AgNbO3 in R3c; DFT-r2SCAN; mean electron mass 1.30 electron masses
stishovite (silicon(IV) oxide), uniaxially strained by -3.6% along [110]; DFT-PBEsol; mean electron mass 0.45 electron masses [experimental value: SiO2 (amorphous): electron mass 0.5 m_e (film, tunnelling effective mass, thermally grown thin oxide, Fowler-Nordheim tunnelling)]
tetragonal KMgBi in P4/nmm; r2SCAN+rVV10; mean electron mass 0.11 electron masses
cubic perovskite potassium magnesium hydride, uniaxially strained by -2.25% along [111]; DFT-PBE; mean electron mass 0.36 electron masses
monoclinic Mg2SiGeN4 in Pc; DFT-PBEsol; mean electron mass 0.29 electron masses
rhombohedral sodium azide (NaN3) in R-3m, at a pressure of 7.5 GPa; DFT-r2SCAN; mean electron mass 1.32 electron masses
wurtzite InP in P63mc; rSCAN; mean electron mass 0.08 electron masses [experimental value: InP (P63mc): electron mass 0.078 m_e (nanostructure, along c, magneto-photoluminescence up to 29 T)]
monoclinic indium sesquioxide (In2O3) in C2/m, ε_biax = +2% in the (100) plane, all other strains zero; r2SCAN+D4; mean electron mass 0.17 electron masses [experimental value: unstrained In2O3 (cubic, Ia-3): electron mass 0.3 m_e]
orthorhombic indium telluride chloride (InTeCl) in Pnnm; DFT-r2SCAN; mean electron mass 0.26 electron masses
A-type Y2O3 in P-3m1; DFT-PBE; mean electron mass 0.79 electron masses
trigonal Mg2H2Se in P-3m1; DFT-r2SCAN; mean electron mass 0.41 electron masses
orthorhombic zinc silicon diarsenide (ZnSiAs2) in Pna2_1; DFT-r2SCAN; mean electron mass 0.35 electron masses
rhombohedral barium carbonate (BaCO3) in R3m, uniaxially strained by +3% along [0001]; DFT-PBE; mean electron mass 0.81 electron masses
tetragonal Sc3AlN4 in I4/mmm, (001)-plane biaxial strain: +0.5%; DFT-PBEsol (remark: doubtful: the gap is so narrow that the bands may be inverted); mean electron mass 0.21 electron masses
famatinite-type InGa3P4; DFT-PBEsol (remark: doubtful); mean electron mass 0.11 electron masses
AlIn2P2As in I-4m2; mBJ; mean electron mass 0.14 electron masses